Measured properties

| composition | volume of the unit cell [Å³], lab-measured |
|---|---|
| NaC2O3N4H9S (P-1, 40 atoms per cell, 296 K, diffraction) | 416.7 |
| KNbO3 (orthorhombic perovskite, Amm2, 10 atoms per cell, ceramic, 300 K, Amm2 setting, X-ray diffraction) | 129.1 |